First-principles data

- CaMg15Si8 (space group #6): r²SCAN E_f -0.16 eV/atom
- AuGaSe2O8 (space group #12): HSE06 E_f -0.72 eV/atom
- Hf3Al4C6 (space group #166): r²SCAN E_f -0.62 eV/atom
- CaCu3Al5 (space group Cmcm): r²SCAN E_f -0.26 eV/atom
- Ba2CuSi2O7 (space group #113): r²SCAN E_f -2.81 eV/atom
- Ba2C2At (space group #15): r2SCAN+rVV10 E_f -0.70 eV/atom
- Nb6InSn (space group Pm-3): HSE06 (remark: doubtful: it includes the strain energy of another functional's geometry) E_f -0.16 eV/atom
- LiTiNO (space group Pmmn): r²SCAN E_f -2.29 eV/atom
- Sc2Y2GaSb5 (space group #166): r2SCAN+SOC (remark: doubtful: it includes the strain energy of another functional's geometry) E_f -0.91 eV/atom
- VTeSe4 (space group #12): rVV10 E_f -0.26 eV/atom
- Ba2ZrSnO6 (space group #123): SCAN E_f -3.11 eV/atom
- Mg2Cu9In (space group #166): r²SCAN E_f -0.03 eV/atom
- Sr5Rh2Ag (space group #140): r²SCAN E_f -0.23 eV/atom
- HoTi2Al (space group I4/mmm): r²SCAN E_f -0.21 eV/atom
- Sr2CuO2F2 (space group #139): LDA E_f -3.01 eV/atom
- Ag3Zn2In (space group #164): r²SCAN E_f 0.00 eV/atom
- TaPt (space group #51): r2SCAN+rVV10 E_f -0.67 eV/atom
- Zr2Ni2Cu5 (space group #12): PBEsol E_f -0.27 eV/atom
- Mo3TiC2Ge2 (space group #156): PBEsol E_f -0.38 eV/atom
- Mg2Zn3SSe4 (space group #8): r²SCAN E_f -1.12 eV/atom
- ScGa7 (space group #225): r²SCAN E_f -0.14 eV/atom
- SrB6 (space group #221): HSEsol E_f -0.48 eV/atom [measured: formation enthalpy = -50.4 kcal/mol (298 K)]
- PdCuAu6 (space group #123): r²SCAN E_f -0.06 eV/atom
- CaIr2Zn3 (space group P6/mmm): r²SCAN E_f -0.43 eV/atom
- B2 YRh: r²SCAN E_f -0.87 eV/atom [measured: formation enthalpy = -152.2 kJ/mol (powder, direct synthesis calorimetry at 1473 K)]
- Ti2MoAu (space group #123): PET-OMAD-S (machine-learned potential) E_f -0.39 eV/atom
- NbRuAl (space group #63): TM (remark: doubtful: it includes the strain energy of another functional's geometry) E_f -0.38 eV/atom
- Mg4Sc4ZnNi (space group #65): SevenNet-l3i5 (machine-learned potential) (remark: doubtful: it relaxed to a cell whose proportions differ from the given one's by over 8%) E_f -0.18 eV/atom
- saltonseaite (K3NaMnCl6) (space group R-3c): r2SCAN+U+rVV10 E_f -2.08 eV/atom
- Ni2AgAuSe8 (space group #12): PET-OMat-S (machine-learned potential) E_f -0.14 eV/atom
- CaLa2MoO6 (space group P21/c): r2SCAN+U E_f -3.22 eV/atom
- HfZr2Co (space group #63): r²SCAN E_f -0.14 eV/atom